Computed values

| Crystal | Symmetry | Theory | V/N [Å^3/atom] | lab value |
|---|---|---|---|---|
| monoclinic Ca12Al8Sb15As | #6 | DFT (r2SCAN) | 29.0 | - |
| monoclinic Na3LiTh2Se6 | #12 | r2SCAN+rVV10 | 26.2 | - |
| hexagonal LaPtGe | #194 | MACE-MPA-0 (machine-learned potential) | 23.5 | - |
| rhombohedral K4NpPu3O8 | #166 | DFT (r2SCAN) | 17.4 | - |
| alpha-mercuric sulfide | - | DFT-PBEsol | 23.3 | volume = 23.55 Å³/atom (diffraction) |
| GdHCl2 | P63/mmc | r2SCAN+rVV10 | 20.0 | - |
| tetragonal BaMgAlGe2 | #119 | DFT (r2SCAN) | 24.0 | - |
| 3R-calcium digermanide | - | rev-vdW-DF2 | 23.9 | - |
| cubic potassium closo-dodecaborate | #202 | DFT (r2SCAN) | 11.3 | volume = 11.55 Å³/atom (diffraction) |
| tetragonal Pd4Ag5 | #139 | DFT (r2SCAN) | 16.1 | - |
| rhombohedral Co7H | #166 | DFT (r2SCAN) | 9.8 | - |
| BaAgCd2 | Cmcm | DFT (r2SCAN) | 27.5 | - |